DFT results

Task: estimate the HSE result for BaPb(OH)4 in P2.
Answer: computed smallest direct band-gap energy E_g,dir 4.32 eV

Task: estimate the r²SCAN result for Al1 Ca1 in P2₁/m.
Answer: volume per atom 27.0 Å³/atom

Q: What does HSE give for As1 Pd1 S1 in C2/c?
A: The computed smallest direct band-gap energy E_g,dir is 1.64 eV.

Q: What does r2SCAN+U give for LiMnFeO3 in Cc?
A: The maximum local magnetic moment is 3.89 Bohr magnetons, the μ_0M is 0.00 T and the energy of the lowest non-ferromagnetic order relative to the ferromagnetic state is -218.3 meV per magnetic atom.

Task: estimate the SevenNet-0+D3(BJ) (machine-learned potential) result for a two-dimensional crystal of As2 Pb1 Si1 in R3m (1L nanosheet).
Answer: cleavage energy 0.36 J m-2

Task: estimate the GGA-PBE result for Al1 O6 Ta1 Zr1 in Fdd2.
Answer: enthalpy of formation -3.04 eV atom⁻¹

When unstrained ReO3 (Pm-3m) is measured, the volume is 13.02 Å³/atom (diffraction).
Q: What does GGA-PBE give for cubic ReO₃ in Pm-3m (+2.4% isotropic strain within the (001) plane)?
A: The volume per atom is 14.1 Å³/atom.

Task: estimate the r²SCAN result for Eu2 Pd1 Si3 in P6/mmm.
Answer: net magnetization 1.16 μB per atom

Q: What does PBE+D3(BJ) give for a sheet of TiSSe in P-3m1 (3 layers)?
A: The cleavage energy is 0.52 J m-2.

Task: estimate the GGA-PBE result for Cu1 Li1 Mg1 Si1 in F-43m.
Answer: enthalpy of formation -0.18 eV atom⁻¹

When Mg2 O4 Ti1 (cubic, Fd-3m) is measured, the density is 3520 kg/m³, or 3.52 g/cm³.
Q: What does r²SCAN give for Mg2 O4 Ti1 in Imma?
A: The crystallographic density D_x is 3.56 g/cm^3, the E_compound − E_competing phases is 23 meV per atom and the cohesive energy per atom is 5.92 eV atom⁻¹.

In the lab, ZrB2 (AlB2 type, P6/mmm) at ambient pressure shows a bulk modulus of 215 GPa.
Q: What does PET-OMAD-S (machine-learned potential) give for AlB2-type ZrB2 in P6/mmm (at 10 GPa)?
A: The bulk modulus B_0 is 255 GPa.

As measured, CaSn2F6 (P-1) has a volume of 16.73 Å³/atom (diffraction).
Task: estimate the r2SCAN+rVV10 result for CaSn2F6 in Fmm2.
Answer: volume per atom 15.7 Å³/atom

Task: estimate the r²SCAN result for Er4 Hf3 O12 in P-1.
Answer: enthalpy of formation -3.94 eV atom⁻¹

Task: estimate the r²SCAN result for Ca1 H4 Th1 in P4/mmm.
Answer: net magnetization 0.00 μB per atom

Task: estimate the r²SCAN result for Mg2Rh4Ge2H in C2/m (no spin).
Answer: volume per atom 12.9 Å³/atom

Q: What does r²SCAN give for As2 Nb1 Ni1 in Pnma?
A: The crystallographic density D_x is 7.70 g/cm^3, the E_compound − E_competing phases is 164 meV per atom, the cohesive energy per atom is 4.59 eV atom⁻¹ and the total DOS at the Fermi energy is 0.39 per eV per atom.

Task: estimate the isotropic Eliashberg theory in PBEsol result for LaPd2SiP in I4mm.
Answer: isotropic Eliashberg T_c 0.1 K

Task: estimate the HSE result for Ac1 Ag1 Te2 in P-42₁m.
Answer: computed smallest direct band-gap energy E_g,dir 1.82 eV

Measurements on GaRu (Pm-3m) find a volume of 13.64 Å³/atom (diffraction).
Task: estimate the GGA-PBEsol result for B2 GaRu in Pm-3m.
Answer: volume per atom 13.4 Å³/atom

Task: estimate the r²SCAN result for defect chalcopyrite ZnIn₂Se₄.
Answer: net magnetization 0.00 μB per atom

Q: What does r²SCAN give for NiAs-type PtSb in P6₃/mmc?
A: The crystallographic density D_x is 12.59 g/cm^3, the E_compound − E_competing phases is 7 meV per atom, the cohesive energy per atom is 4.54 eV atom⁻¹ and the total DOS at the Fermi energy is 0.45 per eV per atom.

Task: estimate the r2SCAN+rVV10 result for Pb1 S3 Ta2 in P-3m1.
Answer: enthalpy of formation -0.89 eV atom⁻¹

Task: estimate the isotropic Eliashberg theory in PBEsol result for tetragonal HfH₂.
Answer: isotropic Eliashberg T_c 0.0 K